Calculated properties

At the r2SCAN level, Ba4HfO6 (R-3c) shows a Raman scattering efficiency of the strongest peak above 50 cm⁻¹ of 33.1 10⁻⁹ per cm and steradian, a total Raman dS/dΩ (non-LO modes with ω > 50 cm⁻¹) of 120.2 10⁻⁹ per cm and steradian, an area of the most intense Raman band as a percentage of the total spectral area of 28 % and a frequency of the highest optical mode at q = 0 neglecting LO–TO splitting of 583 cm^-1. At the HSE06 level, a (100) slab of In$_6$Y (P4/nbm, tetragonal) (film thickness 9.8 Å) (remark: doubtful: it includes the strain energy of another functional's geometry) shows a surface formation energy of 0.71 J/m2. According to HSE06, W$_4$MgO$_{12}$ (P1, triclinic) has a theoretical E$_g$ of 0.54 eV. At the r2SCAN level, NdRh2Ge2 (I4/mmm) shows a DOS(E$_F$) of 0.54 per eV per atom. According to HSE06+D3, nitrogen dioxide (NO$_2$) (Im$\bar{3}$, cubic) (pressure: 2 GPa) has a minimum optical phonon frequency ω$_{min}$ at the Γ point (imaginary modes negative) of 71.91 cm^-1. According to HSE06, NH$_4$VO$_3$ (Pbcm, orthorhombic) has an optical permittivity ε$_{opt}$ of 3.17, a n of 1.78, a refractive index anisotropy (Δn) of 0.060, a normal-incidence reflectance below the band gap of 0.079 and an electronic dipole polarizability of 8.09 Å³ per formula unit. In the lab, NH4VO3 (Pbcm) shows a refractive index of 1.9 (powder, at 589 nm, middle principal value, grain immersion in white light). According to r2SCAN, the O interstitial in Pt$_6$PdSc (P4/mmm, tetragonal) has an O binding energy (one added atom) of -0.49 eV, a relaxation volume of one O interstitial of 10.3 Å³ and an O-induced change in net cell magnetic moment (one atom added) of 0.00 μ_B. According to r2SCAN, HfSc$_2$Li$_3$S$_6$ (C2/m, monoclinic) has a R at λ = 450 nm of 24 %, a R at λ = 550 nm of 19 %, a R at λ = 633 nm of 16 % and a R at λ = 650 nm of 15 %. At the AM05 level, chalcopyrite FeAgSe$_2$ shows a formation energy from the elements of -0.09 eV per atom. At the r²SCAN shifted to the HSE06 gap level, copper arsenate (Cu$_3$(AsO$_4$)$_2$) (P$\bar{1}$, triclinic) shows a threshold energy for direct absorption of 1 per micrometer of 4.00 eV, a theoretical onset–gap separation (E$_{onset}$ − E$_{gap}$) of 0.04 eV, a threshold energy for direct absorption of 10 per micrometer of 4.07 eV, an α$_{dir}$(589 nm) of 0.00 per μm and an ideal solar conversion efficiency of a 0.5 micron thick PV cell without phonon-assisted absorption of 0.0 %. At the r2SCAN level, CrMnCoGa (F-43m) shows a magnetisation μ$_{0M}$ of 0.25 T and a spin polarization at E$_F$ of 62 %. According to HSE06, the complex formed by C at the N position and Hf at the Si position in beta-silicon nitride (P6$_3$/m, hexagonal) has a net spin magnetic moment m$_s$ at defect charge +1 of 0 μ_B, a net spin magnetic moment m$_s$ at defect charge 0 of 1 μ_B and a net spin magnetic moment m$_s$ at defect charge -1 of 0 μ_B. At the r²SCAN+U level, MnNi$_3$Nd$_4$O$_{12}$ (P$\bar{1}$, triclinic) (remark: 4f moments left out) shows a net spin moment of 0.35 Bohr magnetons per atom. According to HSE06, ZnAg$_2$GeSeTe$_3$ (Cm, monoclinic) (remark: doubtful) has a theoretical E$_g$ (direct) of 0.382 eV. At the r2SCAN level, Ru$_2$Ta$_2$Y (I4/mmm, tetragonal) shows a V$_{zz}$ at the Ru nucleus of -7.63 ×10²¹ V/m², an EFG asymmetry (Ru) of 0.00, a magnitude of C$_Q$(Ru) of 84.9 MHz and a highest pure quadrupole resonance frequency of ruthenium of 25.5 MHz. At the r²SCAN+U level, Mn$_2$CaSi$_4$O$_{12}$ (P1, triclinic) shows a highest spin moment in any atom-centred sphere of 3.37 μ_B. At the r²SCAN+rVV10 level, Pd(111) on PbO(001) (litharge structure) (remark: this method failed a lab check: a work of adhesion's change between two substrates) shows a reversible work per unit area to separate the interface into two free surfaces of 1.32 J/m2, a metal–substrate work of adhesion W$_a$ (not exceeding 2σ_metal) of 1.32 J/m2 and a contact angle of 107 °. According to r²SCAN with HSE06 band edges, S at the P position in beta-cadmium diphosphide (Wyckoff position 8b at (0.02, 0.02, 0.63), most favourable chemical potential limit for the defect) has a defect formation energy of the +1 charge state for E$_F$ at the valence band edge of 0.37 eV, a defect formation energy of the 0 charge state for E$_F$ at the valence band edge of 1.87 eV and a defect formation energy of the -1 charge state for E$_F$ at the valence band edge of 3.40 eV. At the HSE06 + SOC level, electrons in Sr(IO3)2·H2O (C2/c) shows a peak relaxation-time-normalized power factor at room temperature of 13 ×10¹⁰ W/(m K² s), a peak relaxation-time-normalized power factor at 600 K of 30 ×10¹⁰ W/(m K² s) and a peak relaxation-time-normalized power factor at 900 K of 41 ×10¹⁰ W/(m K² s). According to r²SCAN+rVV10, C$_4$H$_{12}$BN (P$\bar{1}$, triclinic) has a theoretical E$_g$ of 5.83 eV. According to SG4, Hf3Nb2Mo3C4 (P3m1) has a formation energy from the elements of -0.25 eV per atom. According to RS-DDH, a neutral vacancy on the As sublattice (site 2 of 3) in Ga$_6$As$_5$Sb (Pmm2, orthorhombic) (calculated in a cell of 24 atoms) (remark: doubtful) has a total spin magnetic moment of the cell of 0.500 μ_B and a largest local magnetic moment (spin contribution) of 0.063 μ_B. According to N12, AlAg (Pm, monoclinic) has a cell volume per atom of 16.4 Å3/atom. Measurements on AlAg (R-3m) find a volume of 17.18 Å³/atom (diffraction). According to r²SCAN+rVV10, the Te–Zr antisite pair in Zr$_2$Te$_3$ (R$\bar{3}$, rhombohedral) (charge: 0) has an energy cost of swapping two nearby atoms of 6.35 eV. According to r²SCAN+rVV10, InVO$_4$ (011) deposited on SrTiO$_3$ (100) has a work per unit area to separate the interface into two free surfaces of 1.25 J/m2, a shortest nearest-neighbour distance across the interface of 1.97 angstrom and an interface dipole of 0.663 eV. According to r²SCAN+rVV10, Tl3Y2SbS6 (C2/m) has an electron effective mass for density of states calculations of 0.33 m₀, a N$_c$ at room temperature of 4.8e+18 cm⁻³, an energy difference between the first and second conduction bands of 0.99 eV, a hole effective mass of 0.55 m₀, a hole density-of-states effective mass of 0.55 m₀ and an effective density of states in the valence band at room temperature of 1e+19 cm⁻³. According to r2SCAN, ScRuIr2B (P4/mmm) has an EFG asymmetry (B) of 0.00. At the r2SCAN level, Al$_3$RhTi$_2$ (P6$_3$/mmc, hexagonal) shows a ⟨q$_{Bader}$⟩(Ti) of 1.16 e, a ⟨q$_{Bader}$⟩(Rh) of -3.91 e and a ⟨q$_{Bader}$⟩(Al) of 0.53 e. At the PBEsol level, FePt4 (I4/m) shows a current-weighted MFP at room temperature of 4.6 nm and a current polarization (j$_{maj}$ − j$_{min}$)/(j$_{maj}$ + j$_{min}$) of 13 %. According to r²SCAN+rVV10 with HSE06 band edges, a vacancy on the Nb sublattice in VNbCu$_6$Te$_8$ (P$\bar{4}$2m, tetragonal) (remark: further charges may be stable) has a zero-phonon line (ZPL) for electron capture at q = 0 of 0.72 eV, a lattice relaxation energy for electron capture by the 0 charge state of 0.04 eV, a luminescence band maximum for radiative capture of an electron by the defect with charge 0 of 0.68 eV and a photoluminescence linewidth at room temperature for recombination of a conduction-band electron with the defect in charge state 0 of 0.11 eV. According to r²SCAN+rVV10, Pb$_4$BaS$_5$ (Immm, orthorhombic) has an energy above the convex hull of 10 meV/atom, a cohesive energy of the solid of 4.02 eV per atom, a density of 6.81 g/cc and a heat of formation with spin-orbit effects included of -0.919 eV per atom. At the r²SCAN+rVV10 and r²SCAN level, ScSbSe$_3$ (R3m, rhombohedral) shows a hole polaron coupling constant (Froehlich alpha) of 1.18, a hole polaron binding energy of 27 meV, a polaron-renormalised hole mass of 0.83 m₀ and a mean polar LO phonon energy of 22 meV.